DFT results

formula	symmetry	case	method	remark	theoretical band gap [eV]	experimental value
K2CuF8	C2/m	-	DFT-r2SCAN	-	0.6	-
Na3U2TiN6	C2/m	-	DFT-HSE06	-	1.9	-
Cs2HgTiO4	P2_1/m	-	r2SCAN+U	-	2.3	-
KNa2Sb	Fm-3m	-	DFT-HSE06	-	1.4	band gap 1.0 eV
AgScO2	Pna21	-	DFT-r2SCAN	-	1.5	AgScO2 (R-3m): optical gap 3.8 eV (powder, diffuse reflectance)
CVMo	P-3m1	superlattice with a 4 + 4 repeat	rev-vdW-DF2	-	0.0	CVMo (hexagonal): band gap 0 eV (a metal, no gap)
Ba6Er2Ga4O15	P2/c	-	DFT-r2SCAN	4f levels left out	4.2	-
FrBrF2	R-3m	-	DFT-r2SCAN	-	3.7	-